Measured properties

Task: give the experimental result for BeCl2 (Ibam, 12 atoms per cell, diffraction).
Answer: unit cell volume 270.9 Å³

Q: What unit cell volume has been measured for TiO2 (P42/mnm, 6 atoms per cell, 300 K, diffraction)?
A: 62.37 Å³.

Task: give the experimental result for Cu3VS4 (H2_4, P-43m, Z = 1, diffraction).
Answer: unit cell volume 155.7 Å³

Q: What unit cell volume has been measured for K4PbO3 (Pbca, Z = 8, diffraction)?
A: 1396 Å³.

Q: What unit cell volume has been measured for Ca7GeN6 (Pbcn, Z = 4, 200 K, diffraction)?
A: 879.8 Å³.

Task: give the experimental result for MgCO3 (R-3c, hexagonal axes, 30 atoms per cell).
Answer: unit cell volume 279.3 Å³

Q: What unit cell volume has been measured for C5H9O2N9S (P-1, Z = 2, 150 K, diffraction)?
A: 521.5 Å³.

Task: give the experimental result for FeCr2O4 (H1_1 (spinel type), Fd-3m, Z = 8, diffraction).
Answer: unit cell volume 586.4 Å³

Q: What unit cell volume has been measured for CoTa3S6 (ordered 2s-NbS2 superstructure, P6322, 20 atoms per cell, X-ray powder diffraction)?
A: 340.5 Å³.

Q: What unit cell volume has been measured for Ca3SnO (antiperovskite, Pm-3m, Z = 1)?
A: 113 Å³.

Q: What unit cell volume has been measured for B3Ru2 (P63/mmc, Z = 2, diffraction)?
A: 93.65 Å³.